DFT results

Q: What does r²SCAN give for PtScP (Pnma)?
A: The average volume per atom is 15.8 Å^3/atom.

Q: What does HSE give for chalcopyrite ZnSiP$_2$ (I-42d) (-1% uniaxial strain along [110])?
A: The average volume per atom is 18.9 Å^3/atom.

Q: What does AM05 give for cubic perovskite TiSnO$_3$ (started as Pm-3m)?
A: The average volume per atom is 12.0 Å^3/atom.

Task: estimate the PET-OMAD-S (machine-learned potential) result for SnCu$_2$Au$_2$Sb (R3m).
Answer: average volume per atom 19.6 Å^3/atom

Q: What does r²SCAN+rVV10 give for PtBa$_8$N$_2$ (C2/c)?
A: The average volume per atom is 49.5 Å^3/atom.

Task: estimate the r²SCAN result for Sn$_4$RuMg (I4/mcm).
Answer: average volume per atom 21.6 Å^3/atom
Measurements on it find a volume of 21.21 Å³/atom (diffraction).

Q: What does r²SCAN give for Mg2Cd4Se3STe2 (P1)?
A: The average volume per atom is 29.5 Å^3/atom.

Task: estimate the BLYP result for TiRhCu (C2/c).
Answer: average volume per atom 14.8 Å^3/atom

Q: What does r²SCAN give for CaB$_2$C$_6$ (Cccm) (no spin)?
A: The average volume per atom is 11.5 Å^3/atom.

Task: estimate the r²SCAN result for Al$_{12}$Ni$_6$Sr (R-3m).
Answer: average volume per atom 15.3 Å^3/atom

Task: estimate the r²SCAN result for TmBaF$_5$ (C2/c).
Answer: average volume per atom 14.5 Å^3/atom

Q: What does vdW-DF2 give for Mo3S5Se (R3)?
A: The average volume per atom is 21.4 Å^3/atom.